DFT results

Within r²SCAN, a (001) slab of tetragonal Ba2Sc3Sn2O2 (I4/mmm, #139) is found to have a surface energy σ of 0.94 J m⁻².
The (100) surface of SmRh3B (Pm-3m) (ending in Rh2B over SmRh) was studied in r²SCAN, where its vacuum work function equals 5.26 eV.
Electrons in SrUO4 (R-3m) was studied in r2SCAN + SOC (remark: The electrons are so heavy that they may hop rather than move in bands, which the calculation assumes), where its maximum PF/τ at 300 K equals 18 ×10¹⁰ W/(m K² s), its maximum PF/τ at 600 K equals 18 ×10¹⁰ W/(m K² s) and its maximum PF/τ at 900 K equals 15 ×10¹⁰ W/(m K² s).
monoclinic Rb3Y2BiSe6 (C2/m, #12) was studied in r2SCAN shifted to the HSE06 gap + SOC, where its n∞ equals 2.47, its ε_inf equals 6.12, its refractive index n (λ = 589 nm) equals 2.74, its birefringence in the long-wavelength limit equals 0.179, its Δn at 589 nm equals 0.279 and its Abbe number (νd) equals 5.0.
Within HSE, tetragonal LuScCu2O2Se2 (P4mm, #99) (uniaxial strain ∥ [110]: -1.5%) is found to have a theoretical E_gap of 2.33 eV.
orthorhombic Zr6AlC4 (Cmcm, #63) was studied in r²SCAN, where its plasma frequency ωp equals 2.93 eV, its rms band velocity at the Fermi level equals 3.54 ×10⁵ m/s, its product of resistivity and mean free path equals 22.8 ×10⁻¹⁶ Ω m², its lowest plasma frequency ωp equals 1.85 eV, its largest intraband plasma frequency equals 3.73 eV and its ρ × λ (best axis) equals 15.4 ×10⁻¹⁶ Ω m².
As-site Bi (next to 3 Pd and 6 Zr) in trigonal ZrPdAs (P31m, #157) (1-in-9 replacement) was studied in GGA-PBEsol (remark: doubtful: the average over energy may be far from the value at the Fermi level itself, and can even change the other way), where its N(E) within ~0.4 eV of EF equals 0.596 states/eV per atom.
Sb vacancy in Ba2NdSbO6 (R-3) (in the growth that favours it most) was studied in r2SCAN with HSE06 band edges (remark: further charges may be stable), where its formation energy at the VBM for charge state +3 equals 1.57 eV, its formation energy at the VBM for charge state +2 equals 3.39 eV, its formation energy at the VBM for charge state +1 equals 4.91 eV, its formation energy at the VBM for charge state 0 equals 7.00 eV, its formation energy at the VBM for charge state -1 equals 9.01 eV and its formation energy at the VBM for charge state -2 equals 11.67 eV.
A (110) slab of tetragonal Ni2AuCu (P4mm, #99) (7.7 Å thick film) was studied in HSE (remark: doubtful), where its vacuum work function equals 4.37 eV.
Within r2SCAN+U, monoclinic LiMnPaO5 (C2/c, #15) is found to have an average Bader volume per Li atom of 2.5 Å^3, an average Bader volume per Mn atom of 6.6 Å^3, an average Bader volume per Pa atom of 15.6 Å^3 and an average Bader volume per O atom of 12.0 Å^3.
Within r²SCAN, a-Fe0.55Co0.34B0.11 (remark: a learned potential made the glass) is found to have a harmonic specific heat at 500 K of 0.460 J/(g K) and a harmonic specific heat at 600 K of 0.466 J/(g K).
Within HSE03, FrK2H3 (P-3m1) is found to have a theoretical lowest direct bandgap of 3.111 eV.
cubic BiCu6O8 (Fm-3m, #225) was studied in r²SCAN, where its Bi-projected ⟨ωph⟩ equals 126 cm^-1, its Cu-projected ⟨ωph⟩ equals 214 cm^-1 and its O-projected ⟨ωph⟩ equals 429 cm^-1.
trigonal TiGe3C4 (P3m1, #156) was studied in GFN1-xTB (tight binding), where its lowest optical phonon frequency at Γ (imaginary shown as negative) equals 86.77 cm^-1.
Within HSE, Mg on Ti's site next to interstitial H in rutile TiO2 (P42/mnm) (remark: sensitive to the host's soft mode; shallow levels aren't counted) is found to have a most negative stable charge state of -1 e.
Within r²SCAN, monoclinic Mg8Pd2In (C2/m, #12) is found to have a g(EF) of 0.33 per eV per atom.
Within r²SCAN, triclinic Tl2SiSe3 (P-1, #2) is found to have an a of 6.983 Å, a unit-cell edge length b of 6.990 Å, a c of 8.785 Å, a D_calc of 6.209 g/cm^3, a mean NN distance of 2.551 Å and an average distance between Tl and its 8 nearest neighbours of 3.523 Å. As measured, it has a = 6.875, b = 6.866, c = 8.731 Å (X-ray diffraction, on the paper's own axes) and a density of 6.49 g/cm³ (triclinic, X-ray density).
In0.5625Ga0.4375As/In0.4375Al0.5625As0.75P0.25 on InP(001) was studied in HSE06 + SOC, where its CBO (In0.4375Al0.5625As0.75P0.25 relative to In0.5625Ga0.4375As) equals 0.721 eV, its VBO (In0.5625Ga0.4375As relative to In0.4375Al0.5625As0.75P0.25) equals 0.348 eV, its theoretical band gap of In0.5625Ga0.4375As equals 0.601 eV and its theoretical band gap of In0.4375Al0.5625As0.75P0.25 equals 1.67 eV.
Within r²SCAN, Fe2IrPt9 (P4/mmm) is found to have a C11 of 353 GPa, a C12 of 220 GPa, a C13 of 214 GPa, a C33 of 354 GPa, a C44 of 110 GPa and a C66 of 113 GPa.
Within r²SCAN, orthorhombic Ni8GaAs2 (Immm, #71) is found to have a C11 of 264 GPa, a C12 of 172 GPa, a C13 of 155 GPa, a C22 of 246 GPa, a C23 of 153 GPa and a C33 of 250 GPa.
Within MACE-MPA-0 (machine-learned potential), rhombohedral Zr3Si3N8 (R-3m, #166) is found to have a lowest optical phonon frequency at Γ (imaginary shown as negative) of 108.0 cm^-1.
Within r²SCAN, orthorhombic Mg3WAs3 (Cmcm, #63) (remark: without LO-TO splitting) is found to have a highest-frequency Γ mode without LO–TO splitting of 311 cm^-1.
Within r²SCAN, N-site C next to Al-site Ca in AlN (remark: C_N–Ca_Al(+4) may not be converged) is found to have an Eb (energy cost of separating the pair) for C_N^{3+} + Ca_Al^{+} → (C_N-Ca_Al)^{4+} of 3.07 eV.
Within r²SCAN, orthorhombic AcGaN2 (P2_12_12_1, #19) is found to have a K0 of 134 GPa.